Calculated properties

r2SCAN+rVV10 gives Ca2Bi (I4/mmm) a 300 K volume of 33.13 A^3/atom, a mass density at 300 K of 4.83 g cm⁻³, a static bulk modulus B0 of 35 GPa, a bulk modulus at 0 K of 34 GPa, a bulk modulus at 300 K of 33 GPa and a constant-pressure heat capacity at 300 K of 74.4 J/(mol K). Measurements on it find a volume of 30.71 Å³/atom (diffraction).
r2SCAN+rVV10 gives MnZnBaTe3 (#63) a vibrational entropy S_vib at T = 50 K of 53.4 J/(mol K), a vibrational entropy S_vib at T = 100 K of 126.6 J/(mol K), a vibrational entropy S_vib at T = 200 K of 220.2 J/(mol K), a vibrational entropy S_vib at T = 298 K of 278.4 J/(mol K), a vibrational entropy S_vib at T = 600 K of 381.6 J/(mol K) and a vibrational entropy S_vib at T = 1000 K of 457.8 J/(mol K).
PBEsol+DMFT gives Ba2RuZnO6 (Fm-3m) (remark: not the ground state) an electronic specific heat coefficient Cel/T of 47.42 mJ/(mol K²).
PBEsol+DMFT gives a sheet of Ni2PTe2 (P63/mmc) (1 layer) an electronic specific heat coefficient Cel/T of 6.005 mJ/(mol K²).
DFT-r2SCAN gives Ba2AgAu4Zn3 (P-4m2) an E_hull of 30 meV per atom, a cohesive energy per atom of 3.02 eV atom⁻¹, a N(EF) of 0.41 per eV per atom, a γ_band of 9.6 mJ/(mol K²), a mass per unit volume of 9.80 g cm⁻³ and a formation energy with SOC of -0.513 eV atom⁻¹.
DFT-r2SCAN gives Li2PtGa (F-43m) an E_hull of 0.0 meV per atom, a cohesive energy per atom of 3.61 eV atom⁻¹, a N(EF) of 0.33 per eV per atom, a γ_band of 3.08 mJ/(mol K²), a mass per unit volume of 8.51 g cm⁻³ and a formation energy with SOC of -0.677 eV atom⁻¹.
r2SCAN+rVV10 predicts that amorphous Nb78Si15Ti7 oxide (remark: a learned potential made the glass; the cells have voids) has a vibrational entropy at 300 K of 2.27 k_B per atom and an energy of zero-point motion of 76.1 meV per atom.
DFT-r2SCAN predicts that amorphous Zr75Mo25 (remark: a learned potential made the glass) has a vibrational entropy at 300 K of 4.71 k_B per atom and an energy of zero-point motion of 24.6 meV per atom.
DFT-r2SCAN gives Sn2NiSc8 (#12) an E_hull of 102 meV per atom, a cohesive energy per atom of 4.31 eV atom⁻¹, a N(EF) of 0.87 per eV per atom, a γ_band of 22.5 mJ/(mol K²), a mass per unit volume of 4.47 g cm⁻³ and a formation energy with SOC of -0.366 eV atom⁻¹.
DFT-r2SCAN predicts that AlAuMn4C2 (#187) has an E_hull of 76 meV per atom, a cohesive energy per atom of 4.55 eV atom⁻¹, a N(EF) of 0.16 per eV per atom, a γ_band of 3.04 mJ/(mol K²), a mass per unit volume of 8.22 g cm⁻³ and a formation energy with SOC of -0.159 eV atom⁻¹.
DFT-r2SCAN predicts that ScPd5Ga (P4/mmm) has an E_hull of 47 meV per atom, a cohesive energy per atom of 4.63 eV atom⁻¹, a N(EF) of 0.37 per eV per atom, a γ_band of 6.16 mJ/(mol K²) and a mass per unit volume of 9.59 g cm⁻³.
r2SCAN, harmonic, at constant volume predicts that Ir4ThSr (#216) has a molar heat capacity at constant volume at 298 K (harmonic, r²SCAN) of 145.8 J/(mol K).